First-principles data

Crystal & Symmetry & Case & Functional & Volume [Å³/atom] & measured \\
\hline
tetragonal BSi2As & #122 & +0.5% equibiaxial strain in (100) & LDA & 15.9 & - \\
orthorhombic ScTi2Nb3Mo3Ga3 & #35 & - & r²SCAN+SOC & 16.5 & - \\
TiNbWRu & Pmmm & - & r²SCAN+SOC & 15.7 & - \\
MgPd6Ga & P4/mmm & - & rev-vdW-DF2 & 15.2 & - \\
tetragonal UCm4O10 & #87 & - & r2SCAN & 13.2 & - \\
monoclinic SrTiF5 & #15 & - & PBEsol & 16.3 & - \\
L12 Pt3In & Pm-3m & -1.6% uniaxial strain along [110] & PET-OMAD-S (machine-learned potential) & 15.8 & unstrained Pt3In (Pm-3m): volume = 15.86 Å³/atom (diffraction) \\
orthorhombic Rb2PdTe2 & #71 & - & r²SCAN+rVV10 & 34.7 & - \\